Crystal, Symmetry, System, experiment, Functional, Remark, Result
roquesite (CuInS₂), -, -, band gap = 1.53 eV (bulk), AM05, -, computed smallest direct gap 0.234 eV
AlBN₂, Pm, shear strain of +5.4% between the [010] and [100] directions, -, rev-vdW-DF2, -, computed band gap 1.60 eV
RbScCl₃, P6₃/mmc, -, -, r2SCAN+rVV10, -, density 3.00 g/cm³; energy above competing phases 15 meV/atom; cohesive energy 4.11 eV/atom; states at Fermi level 0.34 per eV per atom
beta-Ta₂N, -, -, "formation enthalpy = -270.7 kJ/mol (298.15 K, combustion bomb calorimetry)", PW91, doubtful: it includes the strain energy of another functional's geometry, formation energy -0.92 eV/atom